Calculated properties

At the DFT (PBEsol) level, Ga2AlAsSb2 (space group I-4m2) (-2% uniaxial strain along [110]) shows a lowest Γ-point phonon frequency excluding acoustic modes (imaginary reported as negative) of 55.30 cm-1.

According to r2SCAN meta-GGA, orthorhombic ordered BaHf0.75Ti0.25O3 (space group Amm2) has a mean Ba on-site force constant of 106 N/m, a mean Hf on-site force constant of 357 N/m, a mean Ti on-site force constant of 366 N/m and a mean O on-site force constant of 168 N/m.

According to r2SCAN meta-GGA, BaRu2O6 (space group P-31m) has an average volume per atom of 14.9 Å³/atom.

According to r2SCAN+rVV10 shifted to the HSE06 gap, cubic Fr2KInCl6 (space group Fm-3m) has a long-wavelength refractive index of 1.69, an ε_∞ of 2.85, a refractive index n (λ = 589 nm) of 1.71, an Abbe number of 45, a direct-transition absorption onset at α = 1 × 10⁴ cm⁻¹ of 5.43 eV and a computed onset–gap separation (E_onset − E_gap) of 0.30 eV.

At the r2SCAN+rVV10 level, tetragonal Na3MoO5 (space group I4/mmm) shows an average volume per atom of 14.4 Å³/atom.

According to r2SCAN+rVV10, Ba2InTiSe5 (space group Cmc21) has a ratio of bulk to shear moduli (K/G) of 1.75, a longitudinal sound velocity of 3.72 km/s, a transverse acoustic velocity of 2.12 km/s, a v_m of 2.36 km/s, a Debye temperature (Θ_D) of 231 K and a κ_min of 0.48 W m⁻¹ K⁻¹.

At the r2SCAN+rVV10 level, triclinic C16H20CuN14 (space group P-1) shows a number of electrons in occupied 3d states per Cu atom of 9.3, an occupied Cu 3d band center relative to the valence band maximum of -2.25 eV, a number of electrons in occupied 2p states per C atom of 2.5, an occupied C 2p band center relative to the valence band maximum of -5.75 eV, a number of electrons in occupied 2p states per N atom of 3.8 and an occupied N 2p band center relative to the valence band maximum of -4.48 eV.

At the r2SCAN meta-GGA level, monoclinic Na2AuF6 (space group P2_1/c) shows a θ_CW of -0.82 K.

According to r2SCAN+rVV10, hexagonal Cr2RuS5 (space group P6_3/mmc) has an average volume per atom of 18.1 Å³/atom.

At the r2SCAN meta-GGA level, a free-standing 2D crystal of NbWS2Te2 shows a DOS near E_F (about ±0.4 eV) of 0.510 states/eV per atom.

At the TASK level, C26H8F4N4S2 (space group P21/c) (at 1.5 GPa) shows a computed minimum vertical band gap of 0.424 eV.

According to MS1, a free-standing 2D crystal of trigonal ordered NiSe0.5S1.5 (space group P-3m1) (1 layer) has a VBM depth below vacuum of 5.57 eV.

As measured, unstrained InSe (R3m) has a band gap of 1.26 eV (300 K, Photoluminescence). According to rev-vdW-DF2, γ-indium monoselenide (space group R3m) (+2.4% biaxial strain in the (10-10) plane) has a computed E_gap of 0.18 eV.

At the r2SCAN+U level, triclinic CuMg2WO6 (space group P1) shows a maximum spin moment within an atomic sphere of 0.68 μ_B.

According to r2SCAN meta-GGA, orthorhombic BeNiCr2O5 (space group Pbam) has a calculated density of 4.94 g/cm³.

According to r2SCAN meta-GGA, monoclinic KGaCr2O8 (space group C2/m) has a computed maximum bandgap in the neighbourhood of the Fermi energy of 2.633 eV and a computed energy gap between occupied and unoccupied states of 2.633 eV.

According to r2SCAN meta-GGA, tetragonal HfAgAu (space group P4/mmm) has an EFG asymmetry parameter η at the Ag site of 0.00.

At the r2SCAN+U level, NiPtGeO6 (space group P-31c) (at 300 K) shows a wavenumber below which vibrational modes carry 50% of the heat current of 67 cm-1 and a wavenumber below which vibrational modes carry 90% of the heat current of 140 cm-1.

According to r2SCAN+rVV10 with HSE06 band edges, F-43m ZnS(100) on Fm-3m MnSe(100) has a valence band offset of ZnS with respect to MnSe of -1.12 eV and a conduction band offset of ZnS with respect to MnSe of 0.09 eV.

At the r2SCAN meta-GGA level, monoclinic calcium titanium oxide (CaTiO3) (space group P2_1/c) (remark: without LO-TO splitting) shows a highest phonon wavenumber at q = 0 (without LO–TO splitting) of 819 cm-1.

According to r2SCAN meta-GGA, Ca7GeTe8F48 (space group Imm2) has a magnetic moment of 0.00 μB per atom.

According to r2SCAN+rVV10, orthorhombic ordered LiI0.5Br0.25Cl0.25 (space group Pmn2_1) has an enthalpy of formation of -1.63 eV/atom.

At the DFT (PBEsol) level, tetragonal WFePt2 (110) (space group P4/mmm) (7.7 Å film) shows a magnetic moment of 0.81 μB per atom.

When BeO (P42/mnm) is measured, the volume is 6.97 Å³/atom (diffraction). At the r2SCAN+rVV10 level, beta-beryllia shows an average volume per atom of 7.1 Å³/atom.